Within r2SCAN+rVV10 with HSE06 band edges, I4$_1$/a CaMoO$_4$(001) grown on I$\bar{4}$ Cu$_2$ZnSnS$_4$(001), fit 2 is found to have a valence band offset ΔE$_v$ (positive if lower in the substrate) of -3.41 eV and a conduction band offset ΔE$_c$ (positive if lower in the substrate) of 0.0809 eV. Within DFT-r2SCAN, Ba4Ru3O10 (Cmce) is found to have a bulk modulus B$_0$ of 108 GPa. In the lab, it shows a bulk modulus of 113.3 GPa (X-ray diffraction to 5.4 GPa). Li2FeCr(PO4)2 (P21/m) was studied in r2SCAN+U, where its Fe-site V$_{zz}$ equals 17.8 ×10²¹ V/m², its η$_Q$(Fe) equals 0.40, its Cr-site V$_{zz}$ equals -8.26 ×10²¹ V/m², its η$_Q$(Cr) equals 0.28, its absolute value of the nuclear quadrupole coupling constant of chromium equals 30.0 MHz and its highest ν$_{NQR}$(Cr) equals 15.2 MHz. ordered Si$_{0.125}$Ge$_{0.875}$ (R3) was studied in DFT-r2SCAN, where its ΔH$_f$ equals 0.2 eV/atom. Within DFT-r2SCAN, La$_2$IrPd$_3$Si$_4$ (lanthanum iridium palladium silicide) (P$\bar{4}$m2) is found to have a ΔH$_f$ of -1.0 eV/atom. Within r2SCAN with HSE06 band edges, O vacancy in Ba2BiSbO6 (R-3) is found to have a ZPL position for electron capture by a center of charge +1 of 1.58 eV, a reorganisation energy λ for electron capture by a centre of charge +1 of 0.88 eV, a mean phonon energy E$_{ph}$ for capture of an electron by the +1 charge state of 49 meV, a lower limit on the Huang–Rhys factor for electron capture by a center of charge +1 of 17.9, a classical activation energy for non-radiative electron capture by a centre of charge +1 of 0.14 eV and an emission peak energy for radiative electron capture in charge state +1 of 0.69 eV. Within DFT-PBEsol, ordered RhAl$_{1.5}$In$_{1.5}$ (Pmc2$_1$) (at 6 GPa) is found to have a DOS within ~0.4 eV of E$_F$ of 0.350 states/eV per atom. Zn2InPN4 (Pmn21) was studied in DFT-r2SCAN, where its one-third of the trace of the high-frequency dielectric tensor equals 5.419 and its orientationally averaged refractive index in the long-wavelength limit equals 2.328.